DD-RSH-CAM gives zircon DyVO₄ (structure from r2SCAN relaxation) (remark: 4f levels left out) a theoretical min. direct gap of 6.09 eV. Experiment gives DyVO4 (I41/amd) a band gap of 3.65 eV (powder, diffuse reflectance).